First-principles data

Task: estimate the GGA-PBEsol result for Ir2P (space group Fm-3m).
Answer: V/N 14.1 Å³/atom
As measured, Ir2P (Fm-3m) has a volume of 14.19 Å³/atom (diffraction).

Q: What does rev-vdW-DF2 give for TaSeS (space group R3m)?
A: The computed electronic band gap is 0.00 eV.
Experimentally, TaSeS (1T, P-3m1) has a band gap of 0 eV (a metal, no gap).

Task: estimate the GGA-PBEsol result for LiScS2 (space group R-3m).
Answer: V/N 17.3 Å³/atom

Task: estimate the spin-polarised G₀W₀@HSE06 result for FePO4 (space group I-4) (start: HSE06).
Answer: separation between the conduction band edge and the lowest unoccupied d level in G₀W₀ starting from HSE06 0.00 eV

Task: estimate the GW (G₀W₀@PBE) result for ordered Hf0.5Zr0.5O2 (space group P-4m2) (-3% (001) biaxial strain).
Answer: computed minimum direct band gap 6.102 eV

Q: What does GGA-PBE give for B2 PdCu (space group Pm-3m) (at 10 GPa)?
A: The average electron speed at the Fermi level is 3.848 10⁵ m/s, the direction-averaged ωp is 5.950 eV and the (ρλ)_avg over directions is 8.864 10⁻¹⁶ Ω m².

Task: estimate the HSE result for AlBAs2 (space group R3m) (-0.8% (0001) biaxial strain).
Answer: computed minimum direct band gap 1.407 eV

Task: estimate the r²SCAN result for RhSnS (space group P21/c).
Answer: magnetic moment 0.00 Bohr magnetons per atom

Task: estimate the r2SCAN+rVV10 result for CrSI (space group Pmmn).
Answer: V/N 25.6 Å³/atom

Task: estimate the r2SCAN+U result for Cs2MnO4 (space group P-1).
Answer: mass per unit volume 4.26 g cm⁻³

Task: estimate the GGA-PBEsol result for rock-salt ZrC (space group Fm-3m) (at 3 GPa).
Answer: lattice parameter along the a axis 4.652 angstrom, mass per unit volume 6.810 g cm⁻³, nearest-neighbor distance averaged over all atoms 2.326 angstrom, min. C–1NN distance 2.326 angstrom, maximum distance from C to its first-shell neighbors 2.326 angstrom and relative volume variation -1.229 %
Measurements on ZrC (cubic, Fm-3m) at ambient pressure find a density of 6.73 g/cm³ (293 K). Measurements on ZrC (face-centred cubic, Fm-3m) at ambient pressure find a = 4.69 Å.

Task: estimate the GGA-PBEsol result for a neutral P vacancy (site 2 of 6) in InAl5P6 (space group P3m1) (48-atom cell) (remark: doubtful: the moment doesn't fit the electron count, so bands are partly filled on this k-mesh).
Answer: cell spin magnetic moment 0.559 μ_B and largest single-site spin moment (m_max) 0.030 μ_B

Q: What does PET-OMAD-S+D3(BJ) (machine-learned potential) give for ordered Cd0.5Zn0.5S (space group P-4m2) (+1.2% (001) biaxial strain)?
A: The ΔE vs. the undeformed cell is 1.218 meV atom⁻¹ and the average of the two in-plane principal stresses (tension taken as positive) is 0.765 GPa.

Task: estimate the HSE06@PBE result for Ga4Al2P5As (space group Cm) (-1% (001) biaxial strain).
Answer: computed minimum direct band gap 2.181 eV

Task: estimate the r²SCAN result for Au2MnAl (space group Pmma).
Answer: mass per unit volume 12.14 g cm⁻³, ΔE vs. competing phases 50 meV atom⁻¹, energy of cohesion 3.75 eV per atom and total DOS at the Fermi energy 0.32 per eV per atom

Q: What does r2SCAN+rVV10 give for Rb2K2BeAs2 (space group R-3m)?
A: The V/N is 35.6 Å³/atom.

Q: What does r2SCAN+rVV10 give for NaV2HSe2 (space group Amm2)?
A: The mass per unit volume is 4.43 g cm⁻³, the ΔE vs. competing phases is 13 meV atom⁻¹ and the energy of cohesion is 4.03 eV per atom.

Q: What does r²SCAN give for BaLaCuGaO5 (space group Fmm2)?
A: The magnetic moment is 0.00 Bohr magnetons per atom.

Task: estimate the r2SCAN+rVV10 result for Li2TeCl6 (space group P42/mnm).
Answer: magnetic moment 0.00 Bohr magnetons per atom

Task: estimate the derived from HSE06 and from r2SCAN's bands fitted to HSE06's (with spin-orbit coupling) result for wurtzite BeO (space group P63mc) (temperature: 300, bands: hse06, carriers: holes, doping: 19).
Answer: computed SOC-corrected band gap 9.57 eV
In the lab, BeO (P63mc) shows a band gap of 10.6 eV (wurtzite).

Q: What does r2SCAN+U give for K6Ni5Mn6O23 (space group P1)?
A: The mass per unit volume is 4.00 g cm⁻³.

Q: What does r²SCAN give for YAl2 (space group P63/mmc)?
A: The formation enthalpy is -0.56 eV per atom.
Experimentally, YAl2 (Fd-3m) has a formation enthalpy of -160.4 kJ/mol (Calvet calorimetry).

Task: estimate the HSE06@PBE result for Ba2ZnB6O12 (space group R-3).
Answer: computed electronic band gap 6.59 eV

Task: estimate the PBEsol, for the best-conducting or the mean polarisation result for BaPd2Al2 (space group P4/nmm) (wavelength: 532, thickness: 10).
Answer: lowest plasmon energy (best-conducting or mean polarization) 11.35 eV